First-principles data

## monoclinic barium carbonate
r²SCAN results
volume per atom: 15.7 Å³ per atom
observed: BaCO3 (Pnma): volume = 15.23 Å³/atom (298 K, diffraction)

## sodium gallate (NaGaO$_{2}$) (I$\bar{4}$2d)
LDA results
remark: doubtful: it relaxed to a cell whose proportions differ from the given one's by over 8%
volume per atom: 12.4 Å³ per atom
observed: NaGaO2 (Pna21): volume = 13.12 Å³/atom (diffraction)

## CH$_{3}$N$_{5}$ (P2$_{1}$2$_{1}$2$_{1}$)
r2SCAN+rVV10 results
volume per atom: 8.7 Å³ per atom

## chromium germanide (Cr$_{5}$Ge) (P$\bar{3}$m1)
r²SCAN results
volume per atom: 13.7 Å³ per atom